Simulation summary

AcCrOsO6 (P312) | HSE | largest absolute integrated magnetization in any Cr atomic sphere 2.38 Bohr magnetons | largest absolute integrated magnetization in any Os atomic sphere 0.90 Bohr magnetons | largest absolute integrated magnetization in any O atomic sphere 0.11 Bohr magnetons
trigonal V3TeCl7 (P3m1) | HSE | largest absolute integrated magnetization in any V atomic sphere 1.81 Bohr magnetons | largest absolute integrated magnetization in any Te atomic sphere 0.13 Bohr magnetons
orthorhombic Li2NiPO4F (Pnma) | HSE | largest absolute integrated magnetization in any Ni atomic sphere 1.74 Bohr magnetons
monoclinic InMnO3 (P2_1/m) | HSE | largest absolute integrated magnetization in any Mn atomic sphere 3.19 Bohr magnetons [measured: InMnO3 (hexagonal manganite, P63cm): ordered moment 3.25 μB (for Mn, 1.5 K, neutron powder diffraction)]
rhombohedral RhPdF6 (R-3) | HSE | largest absolute integrated magnetization in any Pd atomic sphere 0.65 Bohr magnetons | largest absolute integrated magnetization in any F atomic sphere 0.10 Bohr magnetons
cubic UAlSr2O6 (Fm-3m) | HSE | largest absolute integrated magnetization in any U atomic sphere 0.85 Bohr magnetons
trigonal W3CsCl9 (P-3) | HSE | largest absolute integrated magnetization in any W atomic sphere 0.97 Bohr magnetons
orthorhombic TiOBr (Pmmn) | HSE | largest absolute integrated magnetization in any Ti atomic sphere 0.68 Bohr magnetons